Computed values

With harmonic phonons (r²SCAN+U, with PBEsol+U's Born charges), we obtain for Ca6MnSc(BO3)6 (No. 2) a ratio of the lowest phonon gap's upper edge to its lower (1 if there is no gap) by r2SCAN+U of 1.22, a zero-point energy by r2SCAN+U of 91.1 meV per atom, a vibrational entropy at 298 K by r2SCAN+U of 554 J/(mol K) and a harmonic heat capacity at 298 K by r2SCAN+U of 531 J/(mol K).
Calculations on CaCuIrO5 (P1) with r2SCAN yield an isochoric heat capacity (50 K) of 27.2 J/(mol K), an isochoric heat capacity (100 K) of 68.8 J/(mol K), an isochoric heat capacity (200 K) of 125.6 J/(mol K), an isochoric heat capacity (298 K) of 156.0 J/(mol K), an isochoric heat capacity (600 K) of 186.4 J/(mol K) and an isochoric heat capacity (1000 K) of 194.4 J/(mol K).
Calculations on RbLi4Cu3F12 (No. 204) with r2SCAN yield an energy above hull of 43 meV/atom, a cohesive energy of 3.92 eV/atom, a states at Fermi level of 0.76 per eV per atom, an unenhanced Sommerfeld coefficient of 36.0 mJ/(mol K²) and a density of 4.13 g/cm³.
Calculations on Cs6CaS4 (P63mc) with r²SCAN+rVV10 yield a vibrational entropy (50 K) of 124 J/(mol K), a vibrational entropy (100 K) of 256 J/(mol K), a vibrational entropy (200 K) of 424 J/(mol K), a vibrational entropy (298 K) of 528 J/(mol K), a vibrational entropy (600 K) of 717 J/(mol K) and a vibrational entropy (1000 K) of 856 J/(mol K).
Calculations on Zr4FeGa (No. 124) with r2SCAN yield an energy above hull of 58 meV/atom, a cohesive energy of 5.30 eV/atom, a states at Fermi level of 0.81 per eV per atom, an unenhanced Sommerfeld coefficient of 11.46 mJ/(mol K²) and a density of 6.87 g/cm³.
Calculations on Ca6Bi2NS (No. 225) with r²SCAN+rVV10 yield an energy above hull of 88 meV/atom, a cohesive energy of 3.94 eV/atom, a states at Fermi level of 0.34 per eV per atom, an unenhanced Sommerfeld coefficient of 8.0 mJ/(mol K²), a density of 4.47 g/cm³ and a formation energy with spin-orbit coupling of -1.298 eV/atom.
Calculations on Ti3Co2Ru2Al (No. 12) with PBEsol+DMFT yield an electronic heat capacity coefficient γ of 23.776 mJ/(mol K²).
With r²SCAN+rVV10, we obtain for MgMn3Se4 (No. 31) a vibrational entropy (50 K) of 44.8 J/(mol K), a vibrational entropy (100 K) of 112.0 J/(mol K), a vibrational entropy (200 K) of 219.2 J/(mol K), a vibrational entropy (298 K) of 291.2 J/(mol K), a vibrational entropy (600 K) of 426.4 J/(mol K) and a vibrational entropy (1000 K) of 527.2 J/(mol K).
Calculations on Ba4SnP4 (No. 137) with r²SCAN+rVV10 yield an isochoric heat capacity (50 K) of 96.3 J/(mol K), an isochoric heat capacity (100 K) of 162.0 J/(mol K), an isochoric heat capacity (200 K) of 202.5 J/(mol K), an isochoric heat capacity (298 K) of 214.2 J/(mol K), an isochoric heat capacity (600 K) of 221.4 J/(mol K) and an isochoric heat capacity (1000 K) of 223.2 J/(mol K).
With PBEsol+DMFT, we obtain for the (100) surface of Nb2Ir2In (P4/mbm) (11.5 Å film) an electronic heat capacity coefficient γ of 11.880 mJ/(mol K²).
Calculations on Sc5MgNi4 (P4/mmm) with r2SCAN yield an energy above hull of 5 meV/atom, a cohesive energy of 4.43 eV/atom, a states at Fermi level of 0.67 per eV per atom, an unenhanced Sommerfeld coefficient of 15.8 mJ/(mol K²) and a density of 4.66 g/cm³.
Calculations on Pt2CoAl (No. 139) with r2SCAN yield an energy above hull of 7 meV/atom, a cohesive energy of 5.59 eV/atom, a states at Fermi level of 0.25 per eV per atom, an unenhanced Sommerfeld coefficient of 2.32 mJ/(mol K²), a density of 14.33 g/cm³ and a formation energy with spin-orbit coupling of -0.649 eV/atom.
With r²SCAN+rVV10, we obtain for NbSeS (No. 187) an energy above hull of 19 meV/atom, a cohesive energy of 5.29 eV/atom, a states at Fermi level of 0.46 per eV per atom, an unenhanced Sommerfeld coefficient of 3.24 mJ/(mol K²) and a density of 5.41 g/cm³.
With PET-MAD, harmonic, at constant volume, on a structure that the potential relaxed and DFT didn't, we obtain for Mg2Ta2O5 (No. 147) a harmonic heat capacity at 298 K by a learned potential of 171.9 J/(mol K).
With r2SCAN, we obtain for Sr2ZnTaO6 (No. 12) an energy above hull of 69 meV/atom, a cohesive energy of 5.74 eV/atom, a states at Fermi level of 0.34 per eV per atom, an unenhanced Sommerfeld coefficient of 8.1 mJ/(mol K²), a density of 6.82 g/cm³ and a formation energy with spin-orbit coupling of -2.731 eV/atom.
With r2SCAN, we obtain for Ti4CrIn3 (No. 123) an energy above hull of 41 meV/atom, a cohesive energy of 3.85 eV/atom, a states at Fermi level of 0.57 per eV per atom, an unenhanced Sommerfeld coefficient of 10.72 mJ/(mol K²) and a density of 6.87 g/cm³.
Calculations on the TiPd2Sn(100) surface (No. 139) (4.3 Å slab) with PBEsol+DMFT yield an electronic heat capacity coefficient γ of 7.708 mJ/(mol K²).
With r²SCAN+rVV10, we obtain for K2NaAlAs2 (No. 72) an isochoric heat capacity (50 K) of 51.0 J/(mol K), an isochoric heat capacity (100 K) of 100.2 J/(mol K), an isochoric heat capacity (200 K) of 132.6 J/(mol K), an isochoric heat capacity (298 K) of 141.6 J/(mol K), an isochoric heat capacity (600 K) of 147.6 J/(mol K) and an isochoric heat capacity (1000 K) of 148.8 J/(mol K).
With PBEsol+DMFT, we obtain for CuPS (No. 31) an electronic heat capacity coefficient γ of 1.980 mJ/(mol K²).
With r²SCAN+U+rVV10, we obtain for FeAmI6 (No. 12) an energy above hull of 86 meV/atom, a states at Fermi level of 0.51 per eV per atom, an unenhanced Sommerfeld coefficient of 9.52 mJ/(mol K²), a density of 5.66 g/cm³ and a formation energy with spin-orbit coupling of -0.777 eV/atom.
With PBEsol+DMFT, we obtain for Nb3Si5C8 (No. 156) an electronic heat capacity coefficient γ of 16.03 mJ/(mol K²).
Calculations on WMoRhAl9 (P312) with PBEsol+DMFT yield an electronic heat capacity coefficient γ of 7.01 mJ/(mol K²).
In the lab, Au (Fm-3m) shows a standard entropy of 47.4 J/(mol K) (298.15 K, evaluated compilation). Calculations on Au (Fm-3m) with r²SCAN, harmonic yield a vibrational entropy at 298 K by r2SCAN of 50.6 J/(mol K), a most imaginary phonon (negative, or 0 if there is none) by r2SCAN of 0 cm⁻¹, a mean phonon frequency by r2SCAN of 82 cm⁻¹, a zero-point energy by r2SCAN of 15.2 meV per atom, a top of the phonon spectrum by r2SCAN of 142 cm⁻¹ and a lowest phonon among the waves that double the cell (negative if imaginary) by r2SCAN of 54 cm⁻¹.
With r2SCAN, we obtain for Y4Ni2Ru (No. 12) an energy above hull of 91 meV/atom, a cohesive energy of 4.85 eV/atom, a states at Fermi level of 0.69 per eV per atom, an unenhanced Sommerfeld coefficient of 11.34 mJ/(mol K²) and a density of 6.09 g/cm³.
With r2SCAN, we obtain for Co2GaGe (No. 123) an energy above hull of 90 meV/atom, a cohesive energy of 4.10 eV/atom, a states at Fermi level of 0.32 per eV per atom, an unenhanced Sommerfeld coefficient of 3.00 mJ/(mol K²) and a density of 9.17 g/cm³.
With a learned potential, harmonic, at constant volume, without any electrons' part, on a structure that the potential relaxed and DFT didn't, we obtain for CaBe5N4 (I-4) a harmonic heat capacity at 298 K by a learned potential of 140 J/(mol K).
With PBEsol+DMFT, we obtain for CaNbO3 (I4/mcm) an electronic heat capacity coefficient γ of 5.755 mJ/(mol K²).
Calculations on antifluorite diiridium phosphide (Ir2P) with r2SCAN yield a vibrational entropy (50 K) of 9.3 J/(mol K), a vibrational entropy (100 K) of 29.7 J/(mol K), a vibrational entropy (200 K) of 65.7 J/(mol K), a vibrational entropy (298 K) of 91.5 J/(mol K), a vibrational entropy (600 K) of 141.0 J/(mol K) and a vibrational entropy (1000 K) of 178.5 J/(mol K).
Calculations on Ba4Pt2Au (No. 122) with r2SCAN yield an energy above hull of 11 meV/atom, a cohesive energy of 4.06 eV/atom, a states at Fermi level of 0.54 per eV per atom, an unenhanced Sommerfeld coefficient of 8.82 mJ/(mol K²), a density of 8.04 g/cm³ and a formation energy with spin-orbit coupling of -0.734 eV/atom.
With r2SCAN, we obtain for Al2SiSe (No. 122) a vibrational entropy (50 K) of 8.4 J/(mol K), a vibrational entropy (100 K) of 30.4 J/(mol K), a vibrational entropy (200 K) of 72.4 J/(mol K), a vibrational entropy (298 K) of 105.2 J/(mol K), a vibrational entropy (600 K) of 169.6 J/(mol K) and a vibrational entropy (1000 K) of 219.2 J/(mol K).
When Nd2S3 (phase not stated) is measured, the heat capacity is 29.281 cal/(mol K) (298 K). With r2SCAN, we obtain for alpha-dineodymium trisulfide (Nd2S3) an isochoric heat capacity (50 K) of 32.5 J/(mol K), an isochoric heat capacity (100 K) of 74.0 J/(mol K), an isochoric heat capacity (200 K) of 107.0 J/(mol K), an isochoric heat capacity (298 K) of 116.0 J/(mol K), an isochoric heat capacity (600 K) of 122.5 J/(mol K) and an isochoric heat capacity (1000 K) of 124.0 J/(mol K).
With r2SCAN, we obtain for Ti2RhPd9 (No. 123) an energy above hull of 73 meV/atom, a cohesive energy of 4.72 eV/atom, a states at Fermi level of 0.56 per eV per atom, an unenhanced Sommerfeld coefficient of 15.8 mJ/(mol K²) and a density of 10.83 g/cm³.